First-principles data

DFT-r2SCAN run on Zr5Si3 (I4/mcm, no. 140) finished: energy above the convex hull = 68 meV per atom, cohesive energy per atom = 6.13 eV atom⁻¹, total DOS at the Fermi energy = 0.49 per eV per atom, γ_bare = 9.28 mJ/(mol K²), D_calc = 5.91 g/cm^3 [experimental value: Zr5Si3 (P63/mcm): Sommerfeld coefficient 23.36 mJ/(mol K²) (low-temperature specific heat), density 6.04 g/cm³ (X-ray)]
PBEsol+DMFT run on Ru4CoIr4 (Imm2, no. 44) finished: linear specific heat coefficient γ = 23.850 mJ/(mol K²)
r2SCAN+rVV10, harmonic, at constant volume run on Tm2C2Te (C2/m) finished: C_v (r2SCAN, harmonic, T = 298 K) = 104.0 J/(mol K)
DFT-r2SCAN run on dicalcium ruthenate (Ca2RuO4) (P2_1/c, no. 14) finished: heat capacity at constant volume (50 K) = 18.9 J/(mol K), heat capacity at constant volume (100 K) = 58.8 J/(mol K), heat capacity at constant volume (200 K) = 114.8 J/(mol K), heat capacity at constant volume (298 K) = 140.7 J/(mol K), heat capacity at constant volume (600 K) = 164.5 J/(mol K), heat capacity at constant volume (1000 K) = 170.8 J/(mol K)
PBEsol+DMFT run on LaZrNi2Ge2 (P-3m1) finished: linear specific heat coefficient γ = 10.626 mJ/(mol K²)
PBEsol+DMFT run on SnPd4Ag (F-43m, no. 216) finished: linear specific heat coefficient γ = 8.412 mJ/(mol K²)
DFT-r2SCAN run on AlIr2TiY (I-4m2, no. 119) finished: energy above the convex hull = 25 meV per atom, cohesive energy per atom = 6.30 eV atom⁻¹, total DOS at the Fermi energy = 0.72 per eV per atom, γ_bare = 8.50 mJ/(mol K²), D_calc = 9.89 g/cm^3, heat of formation with spin-orbit effects included = -0.965 eV atom⁻¹
DFT-r2SCAN run on Y4SbAsS2 (P2/m, no. 10) finished: energy above the convex hull = 43 meV per atom, cohesive energy per atom = 5.39 eV atom⁻¹, total DOS at the Fermi energy = 0.34 per eV per atom, γ_bare = 6.48 mJ/(mol K²), D_calc = 5.29 g/cm^3, heat of formation with spin-orbit effects included = -1.912 eV atom⁻¹
DFT-r2SCAN run on Sc2Au2In (P4/mbm) finished: energy above the convex hull = 0.0 meV per atom, cohesive energy per atom = 4.28 eV atom⁻¹, total DOS at the Fermi energy = 0.46 per eV per atom, γ_bare = 5.35 mJ/(mol K²), D_calc = 9.83 g/cm^3, heat of formation with spin-orbit effects included = -0.853 eV atom⁻¹
DFT-r2SCAN run on IrCo3U2P4 (P-4m2, no. 115) finished: energy above the convex hull = 3 meV per atom, cohesive energy per atom = 5.48 eV atom⁻¹, total DOS at the Fermi energy = 0.51 per eV per atom, γ_bare = 11.9 mJ/(mol K²), D_calc = 11.09 g/cm^3, heat of formation with spin-orbit effects included = -0.907 eV atom⁻¹
DFT-r2SCAN run on In5Ti2Zr (I4/mmm, no. 139) finished: energy above the convex hull = 10 meV per atom, cohesive energy per atom = 3.68 eV atom⁻¹, total DOS at the Fermi energy = 0.45 per eV per atom, γ_bare = 8.48 mJ/(mol K²), D_calc = 7.67 g/cm^3
DFT-r2SCAN run on Ti2MnRh3 (P4/mmm) finished: energy above the convex hull = 14 meV per atom, cohesive energy per atom = 5.58 eV atom⁻¹, total DOS at the Fermi energy = 0.65 per eV per atom, γ_bare = 9.12 mJ/(mol K²), D_calc = 8.72 g/cm^3
r2SCAN+U run on cubic Mn-I boracite (Mn3B7O13I) finished: heat capacity at constant volume (50 K) = 46 J/(mol K), heat capacity at constant volume (100 K) = 115 J/(mol K), heat capacity at constant volume (200 K) = 238 J/(mol K), heat capacity at constant volume (298 K) = 334 J/(mol K), heat capacity at constant volume (600 K) = 490 J/(mol K), heat capacity at constant volume (1000 K) = 554 J/(mol K)
DFT-r2SCAN run on CuCa2N (Cmcm, no. 63) finished: energy above the convex hull = 117 meV per atom, cohesive energy per atom = 3.77 eV atom⁻¹, total DOS at the Fermi energy = 0.12 per eV per atom, γ_bare = 1.12 mJ/(mol K²), D_calc = 3.43 g/cm^3
PBEsol, harmonic, at constant volume run on monoclinic lithium metatitanate (Li2TiO3) finished: constant-volume heat capacity at 298 K (PBEsol, harmonic approximation) = 112.2 J/(mol K) [experimental value: heat capacity 111.1 J/(mol K) (298.15 K, National Bureau of Standards selected value)]
DFT-r2SCAN run on InZn2Rh4Zr (P4/mmm, no. 123) finished: energy above the convex hull = 0.0 meV per atom, cohesive energy per atom = 4.80 eV atom⁻¹, total DOS at the Fermi energy = 0.20 per eV per atom, γ_bare = 3.84 mJ/(mol K²), D_calc = 10.3 g/cm^3
r2SCAN+rVV10 run on lead dithiocyanate (Pb(SCN)2) (C2/c, no. 15) finished: 50 K vibrational entropy = 32.9 J/(mol K), 100 K vibrational entropy = 79.8 J/(mol K), 200 K vibrational entropy = 149.1 J/(mol K), 298 K vibrational entropy = 198.1 J/(mol K), 600 K vibrational entropy = 297.5 J/(mol K), 1000 K vibrational entropy = 378.7 J/(mol K)
PBEsol+DMFT run on Ni3Cu (I4/mmm) finished: linear specific heat coefficient γ = 59.84 mJ/(mol K²)
DFT-r2SCAN run on ZrNi4Al2 (P21/m) finished: energy above the convex hull = 91 meV per atom, cohesive energy per atom = 5.01 eV atom⁻¹, total DOS at the Fermi energy = 0.51 per eV per atom, γ_bare = 8.47 mJ/(mol K²), D_calc = 6.86 g/cm^3
r2SCAN+rVV10 run on HgCu2SiTe2Se2 (C2, no. 5) finished: heat capacity at constant volume (50 K) = 82.4 J/(mol K), heat capacity at constant volume (100 K) = 139.2 J/(mol K), heat capacity at constant volume (200 K) = 177.6 J/(mol K), heat capacity at constant volume (298 K) = 188.8 J/(mol K), heat capacity at constant volume (600 K) = 196.8 J/(mol K), heat capacity at constant volume (1000 K) = 198.4 J/(mol K)
PBEsol+DMFT run on CoHf2Sb (P2_1/m, no. 11) finished: linear specific heat coefficient γ = 6.688 mJ/(mol K²)
DFT-r2SCAN run on SrAu4Si (Cmcm) finished: energy above the convex hull = 61 meV per atom, cohesive energy per atom = 3.80 eV atom⁻¹, total DOS at the Fermi energy = 0.31 per eV per atom, γ_bare = 4.38 mJ/(mol K²), D_calc = 11.6 g/cm^3, heat of formation with spin-orbit effects included = -0.451 eV atom⁻¹
DFT-r2SCAN run on Ba2CuAu3Ga4 (P-4m2) finished: energy above the convex hull = 43 meV per atom, cohesive energy per atom = 3.49 eV atom⁻¹, total DOS at the Fermi energy = 0.54 per eV per atom, γ_bare = 12.7 mJ/(mol K²), D_calc = 9.00 g/cm^3, heat of formation with spin-orbit effects included = -0.551 eV atom⁻¹
DFT-PBEsol run on In2SSe2 (Imm2) finished: lowest ω_opt(Γ) (< 0 if imaginary) = 53.54 cm-1, coefficient of linear expansion at 300 K averaged over the three principal axes = 10.91 ppm/°C, overall Grueneisen parameter (T = 300 K) = 0.528, C_p at 300 K = 118.75 J/(mol K), entropy at 298.15 K = 199.90 J/(mol K)
DFT-PBEsol run on scandium monoselenide (ScSe) (P-6m2, no. 187) finished: lowest ω_opt(Γ) (< 0 if imaginary) = 230.7 cm-1, coefficient of linear expansion at 300 K averaged over the three principal axes = 11.65 ppm/°C, α_⊥c(300 K) = 12.29 ppm/°C, c-axis coefficient of thermal expansion (CTE) at 300 K = 10.38 ppm/°C, overall Grueneisen parameter (T = 300 K) = 1.530, C_p at 300 K = 49.26 J/(mol K)
r2SCAN+rVV10 run on Sc2GeTe4 (C2/m) finished: 50 K vibrational entropy = 47.6 J/(mol K), 100 K vibrational entropy = 123.9 J/(mol K), 200 K vibrational entropy = 228.2 J/(mol K), 298 K vibrational entropy = 294.7 J/(mol K), 600 K vibrational entropy = 414.4 J/(mol K), 1000 K vibrational entropy = 503.3 J/(mol K)
r2SCAN+U run on UNaI4Cl2 (C2, no. 5) finished: 50 K vibrational entropy = 110.4 J/(mol K), 100 K vibrational entropy = 211.2 J/(mol K), 200 K vibrational entropy = 335.2 J/(mol K), 298 K vibrational entropy = 411.2 J/(mol K), 600 K vibrational entropy = 548.8 J/(mol K), 1000 K vibrational entropy = 650.4 J/(mol K)
r2SCAN, harmonic run on Mg4SrGe2 (P4_2/mnm, no. 136) finished: r2SCAN vibrational entropy at 298 K = 233.1 J/(mol K), highest Γ-point phonon frequency without LO-TO splitting (r2SCAN) = 294 cm-1, wavenumber of the largest imaginary mode at the r²SCAN level (written as negative, 0 if absent) = 0 cm-1, min. optical phonon freq. at Γ (DFT-r2SCAN, neg. if imag.) = 83 cm-1, mean vibrational frequency from the r²SCAN functional = 167 cm-1, E_ZPE (r2SCAN) = 31.0 meV per atom
PBEsol+DMFT run on Heusler GaNi2Zr, (110) surface, t_film = 4.3 Å finished: linear specific heat coefficient γ = 15.656 mJ/(mol K²)
DFT-r2SCAN run on NiY7Se5 (Cmcm, no. 63) finished: energy above the convex hull = 59 meV per atom, cohesive energy per atom = 5.15 eV atom⁻¹, total DOS at the Fermi energy = 0.50 per eV per atom, γ_bare = 15.5 mJ/(mol K²), D_calc = 5.59 g/cm^3
DFT-r2SCAN run on Sc5Hf5Sn6 (Amm2) finished: energy above the convex hull = 29 meV per atom, cohesive energy per atom = 5.03 eV atom⁻¹, total DOS at the Fermi energy = 0.49 per eV per atom, γ_bare = 18.4 mJ/(mol K²), D_calc = 8.56 g/cm^3, heat of formation with spin-orbit effects included = -0.564 eV atom⁻¹
DFT-r2SCAN run on Sn4Rh3MnLa2 (P-4m2, no. 115) finished: energy above the convex hull = 55 meV per atom, cohesive energy per atom = 4.77 eV atom⁻¹, total DOS at the Fermi energy = 0.59 per eV per atom, γ_bare = 14.0 mJ/(mol K²), D_calc = 8.31 g/cm^3, heat of formation with spin-orbit effects included = -0.719 eV atom⁻¹